First-principles data

According to r2SCAN+rVV10, monoclinic thallium palladium selenide TlPdSe (space group C2/m, no. 12) has a NN Pd–Se separation of 2.46 Å and a NN Tl–Pd separation of 2.89 Å.
At the r2SCAN level, tetragonal Cu2S shows a volume per atom of 14.6 Å³/atom. When it is measured, the volume is 15.02 Å³/atom (diffraction).
According to r2SCAN+rVV10, HfN (100) (Fm-3m)/ScNi2 (100) (Fd-3m) has a work of separation of 3.07 J/m2, a shortest distance across the interface of 2.14 Å and a work function difference (HfN minus ScNi2) of -1.83 eV.
At the r2SCAN+rVV10 level, triclinic SbI3Cl8 (space group P-1, no. 2) shows a Sb 5s electron count per atom (filled states) of 1.3, a centroid of the occupied Sb 5s PDOS (E_VBM = 0) of -11.10 eV, a Sb 5p electron count per atom (filled states) of 2.2, an I 5p electron count per atom (filled states) of 4.6, a centroid of the occupied I 5p PDOS (E_VBM = 0) of -2.24 eV and a Cl 3p electron count per atom (filled states) of 5.3.
At the r2SCAN with spin–orbit coupling level, electrons in the conduction band of hexagonal GeSb4Te7 (space group P-3m1, no. 164) (remark: The undoped crystal's own electrons and holes change the coefficient by 10 μV/K or more up to 10¹⁸ per cm³ at 300 K, up to 10¹⁹ at 600 K and up to 10²⁰ at 900 K, and the second set's often at heavier doping and lower temperature too. Those values, of which some even have their sign reversed, hang on the gap, and on giving electrons and holes the same relaxation time. r2SCAN usually makes a gap too narrow. HSE06 gives these bands a gap of 0.10 eV) shows a Seebeck coefficient at 600 K and a carrier concentration of 1e+21 cm⁻³ of -80 uV/K.
At the r2SCAN level, rhombohedral ordered Cd0.6Mg0.4Se0.2Te0.8 (space group R3m, no. 160) shows a lowest ω_opt(Γ) (< 0 if imaginary) of 21.42 cm-1, a directionally averaged lattice thermal conductivity κ_L at 300 K of 4.855 W m-1 K-1, an in-plane (⊥ c) lattice thermal conductivity at 300 K of 5.277 W m-1 K-1 and a direction-averaged lattice contribution to the thermal conductivity at 300 K with every element isotopically pure of 4.974 W m-1 K-1.
According to r2SCAN, trigonal platinum telluride PtTe2 (space group P-3m1, no. 164) (-0.8% biaxial strain in the (0001) plane) has a density of states within about 0.2 eV of the Fermi energy of 0.367 states/eV per atom, a mean Fermi speed of 5.021 10⁵ m/s, a ΔE vs. the undeformed cell of 1.521 meV per atom and a mean in-plane normal stress in the tension-positive convention of -1.201 GPa.
According to r2SCAN with spin–orbit coupling, electrons in the conduction band of cubic Hf3GeO8 (space group P-43m, no. 215) has a Seebeck coefficient at 600 K and a carrier concentration of 1e+18 cm⁻³ of -710 uV/K, a Seebeck coefficient at 600 K and a carrier concentration of 1e+19 cm⁻³ of -512 uV/K, a Seebeck coefficient at 600 K and a carrier concentration of 1e+20 cm⁻³ of -316 uV/K and a Seebeck coefficient at 600 K and a carrier concentration of 1e+21 cm⁻³ of -138 uV/K.
At the r2SCAN+rVV10 level, orthorhombic HgRbBrCl2 (space group Cmcm, no. 63) shows a Cl 3p electron count per atom (filled states) of 5.6 and a centroid of the occupied Cl 3p PDOS (E_VBM = 0) of -2.08 eV.
At the r2SCAN level, tetragonal Zr-Cu compound ZrCu4 (space group I4/m, no. 87) shows a mean Bader charge on zirconium atoms of 1.55 e and a mean Bader charge on copper atoms of -0.39 e.
According to r2SCAN+rVV10 shifted to the HSE06 gap, monoclinic tin iridium sulfide SnIr2S5 (space group P2/m, no. 10) has a long-wavelength limit of the optical refractive index n_∞ of 3.21, an electronic part of the relative permittivity (ε_el) of 10.3, a n(589 nm) of 3.69, a long-wavelength refractive-index anisotropy of 0.052, a birefringence at 589 nm of 0.062 and a direct optical absorption onset E_onset at 1 μm⁻¹ of 1.92 eV.
At the PBEsol level, tetragonal lithium zinc aluminum oxide LiZn2AlO4 (space group I-42m, no. 121) shows a hole effective mass m_h* harmonically averaged over directions of 0.963 m₀, a G_VRH of 47.10 GPa, a Young's modulus E in the Hill approximation of 125.2 GPa, an elastic modulus C11 of 152.5 GPa and an elastic modulus C12 of 98.02 GPa.
At the r2SCAN level, hexagonal Y-Mg-Ru compound Y3Mg7Ru (space group P63/mmc, no. 194) shows a bulk modulus B_0 of 44 GPa.
At the BEEF-vdW level, monoclinic GeIr2O6 (space group P21/c, no. 14) (compare: mixture) shows a formation energy calculated with the BEEF-vdW functional of -1.020 eV/atom, a BEEF-vdW ensemble standard deviation of the formation energy of 0.244 eV/atom, an uncertainty in the energy above the competing-phase mixture of 3 meV per atom and a proportion of ensemble members predicting it to be more stable than the competing-phase mixture of 0.00 %.
At the r2SCAN level, orthorhombic gold aluminum oxide Au3AlO4 (space group Cccm, no. 66) shows a bulk modulus B_0 of 95 GPa.
At the SCAN+rVV10 level, CaHfN2 (space group I41/amd) shows a calculated minimum direct energy gap of 0.428 eV.